First-principles data

* C12H6N2O4Pb (space group Pmn21, #31): r2SCAN+rVV10 and r2SCAN electron polaron coupling constant α 4.76, electron-polaron binding energy Eb 124 meV, electron polaron mass 5.7 m0, hole Fröhlich coupling constant 5.17, polaron binding energy for holes 137 meV, polaron effective mass mp* (holes) 8.1 m0
* Sr2BiInO6 (space group P21/c, #14), T/K = 300: r2SCAN meta-GGA 50% thermal conductivity accumulation frequency at 100 nm grain size 64 1/cm, 90% thermal conductivity accumulation frequency at 100 nm grain size 265 1/cm
* CeFeI6 (space group P-31m, #162): r2SCAN+U+rVV10 valence-band separation Ev1 − Ev2 within the VBM spin channel 0.03 eV
* Hf4MnRu3 (space group P4/mmm, #123): r2SCAN meta-GGA Hf 5d PDOS at EF (states/eV/Hf atom) 0.20, Mn 3d PDOS at EF (states/eV/Mn atom) 1.43, Ru 4d PDOS at EF (states/eV/Ru atom) 0.18
* BaAl2O4 (space group P6322), Al 2p3/2 core level: HSE06 hybrid DFT binding energy relative to the valence band maximum 70.25 eV
* ScZr2Cu (space group P4mm, #99): r2SCAN meta-GGA elastic shear modulus 44.2 GPa, Young's modulus (Y) 114 GPa, Poisson coefficient 0.29, density ρ 5.92 g/cm3, bulk modulus (K) 89.0 GPa, universal anisotropy factor AU 0.45
* Pm-3n Nb3Pt (100) deposited on Fm-3m LiCl (100): r2SCAN+rVV10 (remark: this method failed a lab check: work of separation) separation work 0.763 J/m2
* Ba2AgZn6Ga (space group C2/m, #12): r2SCAN meta-GGA reflectivity for light of wavelength 450 nm 57 %, reflectivity for light of wavelength 550 nm 58 %, reflectivity for light of wavelength 633 nm 61 %, reflectivity for light of wavelength 650 nm 61 %
* Pd2Au3Sn2(100) surface (space group C2/m, #12), 9.2 Å slab: vdW-DF3-opt2 (remark: doubtful: it includes the strain energy of another functional's geometry) surface formation energy 1.0 J/m2
* Ba2NbS4 (space group I4/mmm): HSE06 hybrid DFT calculated VBM–CBM gap 0.0 eV
* Sr2Cu3O5 (space group Cmmm, #65), biaxially strained by +1% in the (010) plane: PBEsol+DMFT largest lasting magnetic moment of any d shell in the paramagnetic regime 0.356 Bohr magnetons, maximum instantaneous local moment of a d shell 0.908 Bohr magnetons, ratio of the quasiparticle effective mass to the band mass 3.224
* Mg3Ag5 (space group P4/mmm, #123): r2SCAN meta-GGA interband part of Im ε(ω) at a photon energy of 0.5 eV 89, interband part of Im ε(ω) at a photon energy of 0.75 eV 45, interband part of Im ε(ω) at a photon energy of 1 eV 15, interband part of Im ε(ω) at a photon energy of 1.25 eV 8.9, interband part of Im ε(ω) at a photon energy of 1.5 eV 6.8, interband part of Im ε(ω) at a photon energy of 2 eV 4.9
* WRu3(100) surface (space group I4/mmm, #139), 5.7 Å slab: optB88-vdW (remark: doubtful) DOS within ~0.2 eV of EF 1.202 states/eV per atom
* Ba2Ga7Al (space group P-4m2, #115): r2SCAN meta-GGA interband part of Im ε(ω) at a photon energy of 3 eV 18, interband part of Im ε(ω) at a photon energy of 5 eV 5.7
* Mg2MnPd8 (space group C2/m, #12): r2SCAN meta-GGA ρλ along the worst axis 25.1 ×10⁻¹⁶ Ω m²
* AlAsO4 (space group P3121): r2SCAN meta-GGA mean atomic volume 14 Å³ per atom [measured: volume = 13.68 Å³/atom (diffraction)]